Compound & Symmetry & Case & expt. & Theory & Bulk modulus B$_0$ [GPa] \\
\hline
cubic Na$_4$H$_3$F & Pm$\bar{3}$m & - & - & PET-OMAD-S (machine-learned potential) & 29 \\
tetragonal Re$_2$TaTi & P4mm & - & - & PET-OMat-S (machine-learned potential) & 242 \\
tetragonal YSeF & P4/nmm & - & - & r2SCAN & 99 \\
orthorhombic W$_2$AuS$_4$Br & Pmc2$_1$ & - & - & r²SCAN+rVV10 & 42 \\
hexagonal close-packed Ru & - & - & bulk modulus 323.4 GPa (hcp, powder, 300 K, XRD compression curve to 151 GPa) & PBEsol & 351 \\
SrSi2 & R-3m & - & SrSi2 (SrSi2 type, P4332): bulk modulus 50.3 GPa & r2SCAN & 61 \\
Zn2ThSe4 & Cccm & - & - & r²SCAN+rVV10 & 66 \\
WZ InP & - & - & InP (cubic, F-43m): bulk modulus 71 GPa & r²SCAN+rVV10 & 71 \\
trigonal ordered Ta$_{0.5}$Nb$_{0.5}$N & P$\bar{3}$m1 & - & - & r2SCAN & 346 \\
rhombohedral Tl$_2$Au$_3$CsAs$_2$ & R$\bar{3}$m & - & - & r²SCAN+rVV10 & 35 \\
cubic ordered AlAs$_{0.75}$P$_{0.25}$ & P$\bar{4}$3m & - & - & PET-OMat-S+D3(BJ) (machine-learned potential) & 76 \\
hexagonal GaZrPd$_2$ & P6$_3$/mmc & - & - & PBE & 146 \\
VWCS & R3m & - & - & PBEsol & 215 \\
fluorite-type ScH$_2$ & Fm$\bar{3}$m & - & bulk modulus 114 GPa & PBEsol & 103 \\
B2 RuTi & - & - & - & AM05 & 234 \\
orthorhombic In$_2$Au$_7$Pt & Cmmm & - & - & r2SCAN & 146 \\
GdNi3Sn2 & P6/mmm & - & - & r2SCAN & 117 \\
fluorite-type SrCl$_2$ & - & at 0.5 GPa & SrCl2 (Fm-3m) at ambient pressure: bulk modulus 34.3 GPa & PBEsol & 41 \\
tetragonal NbHfC$_2$ & P4/mmm & - & - & PBEsol & 288 \\
K2NaMnF6 & P4/mnc & - & - & r²SCAN+U & 49 \\
AlB2-type MgB$_2$ & - & - & bulk modulus 142.5 GPa (ceramic, resonant ultrasound spectroscopy) & PET-OMAD-S (machine-learned potential) & 153 \\
antifluorite Mg$_2$Si & - & +3% uniaxial strain along [001] & unstrained Mg2Si (Fm-3m): bulk modulus 55 GPa & PBEsol & 52 \\
CrWO4 & Cmmm & - & - & r²SCAN+U & 245 \\
YHg2 & P6/mmm & - & - & PBEsol & 77 \\
K3AgBr4 & Pm-3m & - & - & PET-OMAD-S (machine-learned potential) & 17 \\
NbW2O3 & P4/mmm & - & - & r2SCAN & 298 \\
In$_{4}$AlGaSe$_{3}$S$_{3}$ & #8 & - & - & PET-OMat-S+D3(BJ) (machine-learned potential) & 28 \\
tetragonal Ti$_4$CN$_3$ & P4/mmm & - & - & PET-OMAD-S (machine-learned potential) & 270 \\
tetragonal Cd$_2$MgTe$_3$ & I$\bar{4}$m2 & - & - & PBEsol & 40 \\
monoclinic IrLiTe$_4$ & P2$_1$/c & - & - & r2SCAN & 56 \\
zinc-blende CdS & F-43m & at 2 GPa & CdS (wurtzite, P63mc) at ambient pressure: bulk modulus 62.7 GPa & PBE & 62 \\
tetragonal Al$_2$CaSe$_4$ & I$\bar{4}$ & - & - & PBEsol & 29 \\